First-principles data

r2SCAN gives hexagonal Zr-Ta-Cu compound Zr2TaCu6 in #191 an E_hull of 74 meV per atom, a cohesion energy of 4.83 eV atom⁻¹, a density of states at the Fermi level of 0.43 per eV per atom, a bare Sommerfeld coefficient of 9.09 mJ/(mol K²), a theoretical density of 9.55 g/cm^3 and a heat of formation with spin-orbit effects included of -0.085 eV atom⁻¹. r2SCAN gives double perovskite La2MgIrO6 a phonon contribution to the entropy (T = 50 K) of 16 J/(mol K), a phonon contribution to the entropy (T = 100 K) of 58 J/(mol K), a phonon contribution to the entropy (T = 200 K) of 145 J/(mol K), a phonon contribution to the entropy (T = 298 K) of 218 J/(mol K), a phonon contribution to the entropy (T = 600 K) of 373 J/(mol K) and a phonon contribution to the entropy (T = 1000 K) of 495 J/(mol K). PBEsol+DMFT predicts that tetragonal titanium aluminide (TiAl) in #141 has a Sommerfeld constant of 2.518 mJ/(mol K²). r2SCAN gives tetragonal Sr-Co-Sn compound SrCoSn3 in #107 an E_hull of 63 meV per atom, a cohesion energy of 3.56 eV atom⁻¹, a density of states at the Fermi level of 0.43 per eV per atom, a bare Sommerfeld coefficient of 5.05 mJ/(mol K²), a theoretical density of 6.89 g/cm^3 and a heat of formation with spin-orbit effects included of -0.299 eV atom⁻¹. r2SCAN gives orthorhombic Zr-Ru compound Zr2Ru in #63 an E_hull of 29 meV per atom, a cohesion energy of 6.34 eV atom⁻¹, a density of states at the Fermi level of 0.68 per eV per atom, a bare Sommerfeld coefficient of 4.83 mJ/(mol K²) and a theoretical density of 8.23 g/cm^3. r2SCAN predicts that orthorhombic Mg-V-Ga compound Mg2VGa3 in #63 has an E_hull of 9 meV per atom, a cohesion energy of 2.99 eV atom⁻¹, a density of states at the Fermi level of 0.38 per eV per atom, a bare Sommerfeld coefficient of 5.40 mJ/(mol K²) and a theoretical density of 4.91 g/cm^3. PBEsol+DMFT gives Nb2S in P4/nmm (+2% uniaxial strain along [110]) a Sommerfeld constant of 5.832 mJ/(mol K²). r2SCAN predicts that monoclinic cobalt monosilicide (CoSi) in #12 has a lowest ω_opt(Γ) (< 0 if imaginary) of 225.3 1/cm, an average linear thermal expansion coefficient at 300 K of 10.40 ppm/K, a mean Gruneisen parameter ⟨γ⟩ (300 K) of 2.027, a constant-pressure heat capacity at 300 K of 45.04 J/(mol K) and a S(298.15 K) of 48.10 J/(mol K). When CoSi (P213) is measured, the linear thermal expansion coefficient is 9.8 10⁻⁶/K (300 K, dilatometry), the heat capacity is 44.335 J/(mol K) (298.15 K) and the standard entropy is 10.3 cal/(mol K) (single crystal, 298 K). r2SCAN gives Y3MgPd12 in P4/mmm an E_hull of 11 meV per atom, a cohesion energy of 4.72 eV atom⁻¹, a density of states at the Fermi level of 0.65 per eV per atom, a bare Sommerfeld coefficient of 24.5 mJ/(mol K²) and a theoretical density of 9.75 g/cm^3. r2SCAN+rVV10 gives monoclinic barium lanthanum telluride (BaLa5Te6) in #12 an E_hull of 24 meV per atom, a cohesion energy of 5.06 eV atom⁻¹, a density of states at the Fermi level of 0.60 per eV per atom, a bare Sommerfeld coefficient of 17.0 mJ/(mol K²), a theoretical density of 6.33 g/cm^3 and a heat of formation with spin-orbit effects included of -1.857 eV atom⁻¹. r2SCAN gives orthorhombic Ba-Au-In compound Ba3Au4In4 in #71 an E_hull of 13 meV per atom, a cohesion energy of 3.36 eV atom⁻¹, a density of states at the Fermi level of 0.39 per eV per atom, a bare Sommerfeld coefficient of 10.1 mJ/(mol K²), a theoretical density of 9.14 g/cm^3 and a heat of formation with spin-orbit effects included of -0.696 eV atom⁻¹. r2SCAN+rVV10 gives rhombohedral bismuth indium sulfide (BiInS2) in #166 an E_hull of 166 meV per atom, a cohesion energy of 3.25 eV atom⁻¹, a density of states at the Fermi level of 0.011 per eV per atom, a bare Sommerfeld coefficient of 0.12 mJ/(mol K²), a theoretical density of 6.30 g/cm^3 and a heat of formation with spin-orbit effects included of -0.355 eV atom⁻¹. PBEsol+DMFT predicts that monoclinic Ti-W-Al compound Ti2WAl3 in #10 has a Sommerfeld constant of 13.578 mJ/(mol K²). r2SCAN gives tetragonal V-Pt-Ga compound VPt9Ga2 in #123 an E_hull of 0.0 meV per atom, a cohesion energy of 5.63 eV atom⁻¹, a density of states at the Fermi level of 0.66 per eV per atom, a bare Sommerfeld coefficient of 18.7 mJ/(mol K²), a theoretical density of 18.11 g/cm^3 and a heat of formation with spin-orbit effects included of -0.480 eV atom⁻¹. PBEsol+DMFT gives monoclinic zirconium hafnium vanadium nitride (Zr4HfVN6) in #12 a Sommerfeld constant of 17.74 mJ/(mol K²). PBEsol+DMFT gives the (100) surface of SrCo2Ga2 in I4/mmm (4.1 Å film) a Sommerfeld constant of 48.605 mJ/(mol K²). PBEsol+DMFT predicts that Zr2RuGe2 in P4/mbm has a Sommerfeld constant of 3.570 mJ/(mol K²). r2SCAN gives orthorhombic Hf-Zn-Ga compound Hf2Zn3Ga3 in #47 an E_hull of 0.0 meV per atom, a cohesion energy of 3.63 eV atom⁻¹, a density of states at the Fermi level of 0.22 per eV per atom, a bare Sommerfeld coefficient of 4.16 mJ/(mol K²), a theoretical density of 9.86 g/cm^3 and a heat of formation with spin-orbit effects included of -0.417 eV atom⁻¹. r2SCAN gives orthorhombic dicobalt silicide (Co2Si) in #57 an E_hull of 73 meV per atom, a cohesion energy of 4.95 eV atom⁻¹, a density of states at the Fermi level of 0.43 per eV per atom, a bare Sommerfeld coefficient of 3.00 mJ/(mol K²) and a theoretical density of 7.42 g/cm^3. In the lab, Co2Si (α (orthorhombic), Pnma) shows a density of 7.42 g/cm³. r2SCAN+rVV10 gives Zr4TiTe8 in R-3m an E_hull of 53 meV per atom, a cohesion energy of 4.76 eV atom⁻¹, a density of states at the Fermi level of 0.45 per eV per atom, a bare Sommerfeld coefficient of 13.7 mJ/(mol K²), a theoretical density of 6.40 g/cm^3 and a heat of formation with spin-orbit effects included of -0.991 eV atom⁻¹. r2SCAN gives orthorhombic palladium indium antimonide (Pd3InSb2) in #63 an E_hull of 0.0 meV per atom, a cohesion energy of 3.79 eV atom⁻¹, a density of states at the Fermi level of 0.39 per eV per atom, a bare Sommerfeld coefficient of 5.52 mJ/(mol K²), a theoretical density of 9.23 g/cm^3 and a heat of formation with spin-orbit effects included of -0.485 eV atom⁻¹. r2SCAN predicts that monoclinic potassium plutonium osmium oxide (K2PuOs3O12) in #5 has an E_hull of 66 meV per atom, a cohesion energy of 5.19 eV atom⁻¹, a density of states at the Fermi level of 0.36 per eV per atom, a bare Sommerfeld coefficient of 15.1 mJ/(mol K²), a theoretical density of 6.57 g/cm^3 and a heat of formation with spin-orbit effects included of -1.691 eV atom⁻¹. r2SCAN predicts that tetragonal Nb-Ni-Pd compound Nb2NiPd in #123 has an E_hull of 88 meV per atom, a cohesion energy of 5.60 eV atom⁻¹, a density of states at the Fermi level of 0.81 per eV per atom, a bare Sommerfeld coefficient of 7.64 mJ/(mol K²) and a theoretical density of 9.65 g/cm^3. r2SCAN gives orthorhombic dysprosium palladium germanide (DyPdGe) in #59 an E_hull of 0.0 meV per atom, a density of states at the Fermi level of 0.31 per eV per atom, a bare Sommerfeld coefficient of 2.19 mJ/(mol K²) and a theoretical density of 9.81 g/cm^3.